Computed values

formula; space group; system; theory; workfunction [eV]; experiment
SrMg4Ga2; Cmmm; (0 0 1) surface, Mg2Ga2 termination above SrMg2; r²SCAN; 4.24; -
Y2Ni2Sn; Immm; (0 0 1) surface, without spin polarization; r²SCAN+rVV10; 2.45; -
A15 trivanadium silicide; Pm-3n; (1 0 0) surface, V2Si termination above V; r²SCAN; 4.48; V3Si (A15 (beta-tungsten structure), Pm-3n): work function 4.4 eV ((001) face, previous measurement quoted)
ScTa3C3; I4132; (3 1 0) surface; PBEsol; 3.57; -
NiAuSn6; R-3; (10-10) surface, film 9.2 angstroms in thickness; HSE06; 4.08; -
TiVGa; P63/mmc; (21-30) surface; PBEsol; 4.38; -
Ac2Po3S2; Cmcm; (0 1 0) surface; r²SCAN; 4.52; -
Sc2RhCuGa4; Amm2; (1 0 0) surface, Ga termination above Ga and ScRh; r²SCAN; 4.39; -
Sr8Mn2FeN8; C2/m; (100) surface, ending in SrN over Fe; r²SCAN; 2.28; -
Nb2Zn3Al; R-3m; (0001) surface, 3 Zn termination above Nb; r²SCAN; 4.58; -
Zr4N; Cmce; (1 1 0) surface; r²SCAN; 3.37; -
MnGa4; Im-3m; (211) surface; r²SCAN; 4.36; -
titanium monotelluride (TiTe); P4/nmm; sheet, 3 ML; r²SCAN; 3.82; -
Hf2WSi2; P4/mbm; (1 0 0) surface, film 13.2 angstroms in thickness; optPBE-vdW; 4.29; -
ZrIn2; I41/amd; (1 1 6) surface, ZrIn2 termination above ZrIn2; r²SCAN; 4.21; -
Ni4GeB; P21/m; (210) surface, no spin; r²SCAN; 5.01; -